trigonal In$_{3}$Al$_{3}$NP$_{5}$ in P3m1, +1.5% uniaxial strain parallel to [1$\bar{1}$00] by GFN1-xTB (tight binding) -> lowest q = 0 optical phonon frequency ν$_{opt}$ (minus sign if imaginary) 29.40 cm^-1
Ta3Nb5N8 in P-6m2, P-6m2 order with 19% unlike pairs by MACE-MPA-0 (machine-learned potential) -> lowest q = 0 optical phonon frequency ν$_{opt}$ (minus sign if imaginary) 48.53 cm^-1
monoclinic GaAlS$_{2}$Se in Cm by r2SCAN -> lowest q = 0 optical phonon frequency ν$_{opt}$ (minus sign if imaginary) 91.95 cm^-1, orientationally averaged electronic relative permittivity ε$_{r}$,∞ 5.281, orientationally averaged refractive index in the long-wavelength limit 2.298
trigonal In$_{3}$P$_{2}$N in P3m1 by PBEsol -> lowest q = 0 optical phonon frequency ν$_{opt}$ (minus sign if imaginary) 43.84 cm^-1
PtSSe in C2/m, +2.4% biaxial strain in the (100) plane, other dimensions held by rev-vdW-DF2 -> lowest q = 0 optical phonon frequency ν$_{opt}$ (minus sign if imaginary) 94.11 cm^-1
tetragonal Ba$_{2}$Cu in I4/mmm, with the lattice vectors of Ba$_{2}$Ag by PBEsol -> lowest q = 0 optical phonon frequency ν$_{opt}$ (minus sign if imaginary) 46.91 cm^-1
Sn3Ge2C in I-4m2 by rev-vdW-DF2 -> lowest q = 0 optical phonon frequency ν$_{opt}$ (minus sign if imaginary) 45.96 cm^-1
monoclinic Rb$_{2}$KTlI$_{4}$ in P2/m by LDA -> lowest q = 0 optical phonon frequency ν$_{opt}$ (minus sign if imaginary) 20.91 cm^-1, orientationally averaged electronic relative permittivity ε$_{r}$,∞ 3.692, orientationally averaged refractive index in the long-wavelength limit 1.921
hexagonal CsAgTe in P6$_{3}$/mmc by SevenNet-0 (machine-learned potential) -> lowest q = 0 optical phonon frequency ν$_{opt}$ (minus sign if imaginary) 22.45 cm^-1
orthorhombic ordered In$_{0.75}$Al$_{0.25}$P$_{0.5}$As$_{0.5}$ in Amm2 by optPBE-vdW -> lowest q = 0 optical phonon frequency ν$_{opt}$ (minus sign if imaginary) 45.15 cm^-1
Mn2CSb in P63/mmc by PBEsol -> lowest q = 0 optical phonon frequency ν$_{opt}$ (minus sign if imaginary) 26.07 cm^-1
greenockite (cadmium(II) sulfide), -1% uniaxial strain parallel to [1$\bar{1}$00] by r2SCAN -> lowest q = 0 optical phonon frequency ν$_{opt}$ (minus sign if imaginary) 41.21 cm^-1, average κ$_{L}$ at 300 K 14.11 W m⁻¹ K⁻¹, κ$_{L}$ (⊥ c, 300 K) 13.85 W m⁻¹ K⁻¹, c-axis κ$_{lat}$ at 300 K 14.62 W m⁻¹ K⁻¹, Tr(κ$_{L}$)/3 at 300 K with zero isotopic mass variance 14.86 W m⁻¹ K⁻¹ [experimental value: unstrained CdS (P63mc): thermal conductivity = 16 W/(m K) (300 K); unstrained CdS (greenockite, P63mc): thermal conductivity = 14 W/(m K) (in the basal plane); unstrained CdS (wurtzite, P63mc): thermal conductivity = 0.2 W/(cm K) (along c)]
InGa3P2As2 in R3m by PBEsol -> lowest q = 0 optical phonon frequency ν$_{opt}$ (minus sign if imaginary) 41.11 cm^-1
tetragonal PbGe$_{3}$ in P$\bar{4}$m2 by r2SCAN (remark: metallic, and in good metals electrons carry most of the heat; the lattice part leaves out scattering by electrons, so may be too high) -> lowest q = 0 optical phonon frequency ν$_{opt}$ (minus sign if imaginary) 48.24 cm^-1, average κ$_{L}$ at 300 K 16.17 W m⁻¹ K⁻¹, κ$_{L}$ (⊥ c, 300 K) 17.33 W m⁻¹ K⁻¹, c-axis κ$_{lat}$ at 300 K 13.84 W m⁻¹ K⁻¹, Tr(κ$_{L}$)/3 at 300 K with zero isotopic mass variance 16.76 W m⁻¹ K⁻¹
rhombohedral ordered In$_{0.6}$Al$_{0.4}$P$_{0.4}$As$_{0.6}$ in R3m, with the lattice vectors of In$_{3}$Ga$_{2}$P$_{2}$As$_{3}$ by PBEsol -> lowest q = 0 optical phonon frequency ν$_{opt}$ (minus sign if imaginary) 34.50 cm^-1
rhombohedral NaGaIn$_{2}$Br$_{6}$ in R$\bar{3}$, with the lattice vectors of NaGaIn$_{2}$Cl$_{6}$ by r2SCAN -> lowest q = 0 optical phonon frequency ν$_{opt}$ (minus sign if imaginary) 27.09 cm^-1, orientationally averaged electronic relative permittivity ε$_{r}$,∞ 4.998, orientationally averaged refractive index in the long-wavelength limit 2.236